β-quartz silica, -2% equibiaxial strain in (0001) | PW91 | calculated min. direct gap 5.730 eV [experimental value: unstrained SiO2 (P42/mnm): optical gap = 8.75 eV (single crystal, 290 K, optical absorption threshold)]